compound & space group & system & functional & remark & result & experiment \\
\hline
hexagonal W₅B₂₁ & P6₃/m & - & r2SCANh & - & formation energy -0.23 eV/atom & - \\
tetragonal Np₂BaCs₂S₇ & I4/mmm & - & r2SCAN+rVV10 & - & magnitude of the Ba quadrupole coupling constant 9.74 MHz; highest-frequency Ba NQR line 4.91 MHz & - \\
monoclinic Zn₂SrF₆ & C2/m & - & r²SCAN & - & static εr 7.5 & - \\
YPd2In & P63/mmc & at 9 GPa & CHGNet 0.3.0 (machine-learned potential) & without LO-TO splitting & maximum zone-center phonon frequency (no LO-TO splitting) 159 1/cm & - \\
tetragonal PbTiO₃(100)/cubic CdTe(110) junction & - & - & r2SCAN+rVV10 with HSE06 band edges & - & VBM of the film relative to the substrate -1.47 eV; CBM of the film relative to the substrate 0.0957 eV & - \\
monoclinic Hg₃TeS₂ & Cc & - & HSE & - & theoretical minimum vertical gap between the valence and conduction bands 0.09 eV; theoretical band gap including spin-orbit coupling 0.00 eV; theoretical density 7.62 g/cc; decomposition energy (negative if stable) 20 meV/atom & - \\
monoclinic Ca₂LiSiN₃ & P2₁/c & free carriers (electrons) & r2SCAN with spin–orbit coupling & - & Seebeck coefficient (1e+18 cm⁻³ doping, 900 K) -746 uV/K; Seebeck coefficient (1e+19 cm⁻³ doping, 900 K) -547 uV/K; Seebeck coefficient (1e+20 cm⁻³ doping, 900 K) -349 uV/K; Seebeck coefficient (1e+21 cm⁻³ doping, 900 K) -159 uV/K & - \\
orthorhombic Sr₃Sn₂O₇(100) with a cubic Fe(100) overlayer & - & - & r2SCAN+rVV10 with HSE06 band edges & this method failed a lab check: a barrier's change between two metals on one substrate & electron injection barrier 0.0573 eV; hole injection barrier 4.07 eV & - \\
monoclinic Nb₂Ca₄O₉ & P2₁/c & Nb-on-Ca antisite, 2d site at (0.5, 0, 0.5) & r2SCAN with HSE06 band edges & further charges may be stable & unpaired-spin count for q = +3 0.00; unpaired-spin count for q = +2 1; unpaired-spin count for q = +1 2; unpaired-spin count for q = 0 3 & - \\
Sc2Zr3Ge4 & P21/c & - & r²SCAN & - & Ge 4p electron count per atom (filled states) 3.1; EF-referenced center of mass of the occupied Ge 4p partial DOS -2.68 eV & - \\
monoclinic AlTlTe₂ & C2/m & - & r2SCAN+rVV10 & - & conduction-band density-of-states effective mass 0.38 mₑ; effective conduction band density of states (300 K) 5.8e+18 per cm³; E_CB2 − E_CB1 0.78 eV; effective hole mass 0.75 mₑ; hole DOS effective mass 0.89 mₑ; effective density of states for holes at T = 300 K 2.1e+19 per cm³ & - \\
rock-salt EuTe & Fm3̄m & - & optB86b-vdW & - & K0 38 GPa & bulk modulus = 40 GPa (high-pressure compression) \\